GaPO4 (P21/c) was studied in r²SCAN, where its electronic permittivity equals 2.59, its lowest optical vibration equals 85 cm⁻¹, its highest vibration at Γ, with the longitudinal shift equals 1278 cm⁻¹ and its polar coupling factor 1/ε∞ − 1/ε0 equals 0.236. Experiment gives GaPO4 (P3121) an electronic permittivity of 2.57 (optical).